We ran vdW-DF on the (100) surface of TiIr2 (Cmmm) (7.7 Å film) and found that its average DOS within approximately ±0.2 eV of the Fermi level is 0.933 states/eV per atom.

When a sheet of VSe5 (Cmcm) (2 layers) is calculated with r2SCAN+D3(BJ) (remark: doubtful: the k-mesh, or the interpolation on it, may be too coarse), the average DOS within approximately ±0.2 eV of the Fermi level is 0.088 states/eV per atom.

We ran HSE06 on AgSc3Mg2 (P4/mmm) and found that its average DOS within approximately ±0.2 eV of the Fermi level is 0.646 states/eV per atom.

When D022 niobium trialuminide (-0.5% uniaxial strain along [100]) is calculated with HSE06, the average DOS within approximately ±0.2 eV of the Fermi level is 0.117 states/eV per atom, the E(ε) − E(0) is 0.279 meV/atom and the σ_uniaxial (tensile > 0) is -1.148 GPa.

We ran PBEsol on Lu2GeSe (R-3m) (on the lattice of Lu2SiSe) and found that its average DOS within approximately ±0.2 eV of the Fermi level is 0.231 states/eV per atom, its mean Fermi velocity ⟨v_F⟩ is 5.352 10⁵ m/s, its G_VRH is 47.87 GPa, its modulus of elasticity (Hill average) is 119.5 GPa, its elastic tensor component C11 is 133.0 GPa and its elastic tensor component C12 is 46.35 GPa.

We ran optB86b-vdW on dinickel silicide (Fm-3m) and found that its average DOS within approximately ±0.2 eV of the Fermi level is 0.706 states/eV per atom and its mean Fermi velocity ⟨v_F⟩ is 4.415 10⁵ m/s.

When ZrNb2SeTe5 (P3m1) is calculated with MGGAC, the average DOS within approximately ±0.2 eV of the Fermi level is 0.611 states/eV per atom.

We ran r2SCAN on L10 NiFe (P4/mmm) (+1% biaxial strain in the (110) plane) and found that its average DOS within approximately ±0.2 eV of the Fermi level is 0.622 states/eV per atom, its mean Fermi velocity ⟨v_F⟩ is 4.972 10⁵ m/s, its spin polarization P close to the Fermi level is -52.22 % and its maximum local spin moment is 2.964 μ_B. In experiments on unstrained NiFe (alloy, Fm-3m), the ordered moment is 2.6 μB (for Fe, neutron diffuse scattering).

We ran BEEF-vdW on the (001) surface of Mg8Rh2Au (C2/m) (18.5 Å film) and found that its average DOS within approximately ±0.2 eV of the Fermi level is 0.435 states/eV per atom.

We ran HSE06 on the (010) surface of HfPd6Zn5 (Cmmm) (6.0 Å film) and found that its average DOS within approximately ±0.2 eV of the Fermi level is 0.512 states/eV per atom.

When BaGeAs (P-6m2) is calculated with PBEsol (remark: doubtful), the average DOS within approximately ±0.2 eV of the Fermi level is 0.463 states/eV per atom and the mean Fermi velocity ⟨v_F⟩ is 6.175 10⁵ m/s.

We ran rSCAN on ScLuTe (P4/nmm) and found that its average DOS within approximately ±0.2 eV of the Fermi level is 0.812 states/eV per atom.

When the (110) surface of TaNbW2 (P4/mmm) (4.5 Å film) is calculated with PBEsol (remark: doubtful), the average DOS within approximately ±0.2 eV of the Fermi level is 1.426 states/eV per atom.

When Fe4Ni5 (I4/mmm) is calculated with LDA, the average DOS within approximately ±0.2 eV of the Fermi level is 1.132 states/eV per atom, the spin polarization P close to the Fermi level is -67.10 % and the maximum local spin moment is 2.576 μ_B.

We ran PBEsol on strontium manganese trioxide (R-3c) (remark: not the ground state) and found that its average DOS within approximately ±0.2 eV of the Fermi level is 0.197 states/eV per atom, its spin polarization P close to the Fermi level is 99.64 %, its G_VRH is 71.95 GPa, its modulus of elasticity (Hill average) is 191.2 GPa, its elastic tensor component C11 is 285.8 GPa and its elastic tensor component C12 is 165.4 GPa.

When AuV3 (Cmmm) is calculated with MS2, the average DOS within approximately ±0.2 eV of the Fermi level is 1.095 states/eV per atom and the mean Fermi velocity ⟨v_F⟩ is 2.562 10⁵ m/s.